Computed values

Q: What does PET-OMat-S (machine-learned potential) give for SbTeSe3 [P2_1/m] (at 3 gigapascals) (remark: doubtful: the cell's symmetry or starting geometry may have kept it from a lower structure)?
A: The mean atomic volume is 28 Å³/atom.

Task: estimate the r²SCAN result for Zr4NiN2 [Cmcm].
Answer: mean atomic volume 15 Å³/atom

Task: estimate the r²SCAN result for CdNpVO6 [C2/c].
Answer: mean atomic volume 14 Å³/atom

Task: estimate the r2SCAN+rVV10 result for chrysene (C18H12).
Answer: mean atomic volume 9 Å³/atom
As measured, C18H12 (C2/c) has a volume of 9.49 Å³/atom (125 K, diffraction).